Computed values

Task: estimate the DFT (PBEsol) result for tetragonal GaAlN2 [P-4m2] (at 10 GPa).
Answer: theoretical band gap E_g 3.0 eV

Task: estimate the HSEsol+SOC result for orthorhombic NbMoWReSe8 [Pmm2].
Answer: theoretical band gap E_g 0.0 eV

Task: estimate the r2SCAN+D3(BJ) result for monoclinic bismuth selenide bromide [P2_1/m] (+3.38% shear strain between [010] and [100]).
Answer: theoretical band gap E_g 1.6 eV
Measurements on unstrained BiSeBr (Pnma) find an optical gap of 1.54 eV (light polarised E perpendicular to c).

Task: estimate the HSE06+D3 result for an isolated sheet of trigonal TiP2O6F2 [P-3] (2 layers).
Answer: theoretical band gap E_g 4.9 eV

Task: estimate the HSE06 hybrid DFT result for orthorhombic LaZnAlP2O [Pmn2_1].
Answer: theoretical band gap E_g 2.2 eV

Task: estimate the HSE06 hybrid DFT result for triclinic C2H4LiNaO5 [P-1].
Answer: theoretical band gap E_g 6.5 eV

Q: What does HSE06 hybrid DFT give for rhombohedral ZnAlSbTe [R3m]?
A: The theoretical band gap E_g is 2.0 eV.

Q: What does HSE06 hybrid DFT give for orthorhombic Cs2Pd3Po4 [Fmmm]?
A: The theoretical band gap E_g is 0.6 eV.

Task: estimate the HSE06 hybrid DFT result for monoclinic Ba2Cu2UTe5 [C2/m].
Answer: theoretical band gap E_g 1.0 eV

Task: estimate the HISS result for PbCl2-type tin dichloride (on the r2SCAN+rVV10 structure).
Answer: theoretical band gap E_g 4.2 eV
In the lab, SnCl2 (Pnma) shows a band gap of 3.9 eV (300 K, diffuse reflectance).

Q: What does HSE06 hybrid DFT give for monoclinic MgAl6O10 [Cm]?
A: The theoretical band gap E_g is 3.8 eV.

Q: What does DFT-LDA give for rhombohedral TaIrCu3Ni [R3m]?
A: The theoretical band gap E_g is 0.0 eV.

Task: estimate the r2SCAN meta-GGA result for tetragonal YCo4Si6 [I-42m].
Answer: theoretical band gap E_g 0.0 eV

Task: estimate the HSE06 hybrid DFT result for tetragonal LiCeSbO [P4/nmm].
Answer: theoretical band gap E_g 0.0 eV

Q: What does DFT (PBEsol) give for Li2NiO2 [P-3m1] (spins parallel)?
A: The theoretical band gap E_g is 1.2 eV.

Task: estimate the rSCAN result for cubic Y3Zr [Pm-3m].
Answer: theoretical band gap E_g 0.0 eV